Computed values

- B2 RuTi: LAK a 3.105 Å; vs experiment: a = 3.067 Å (diffraction)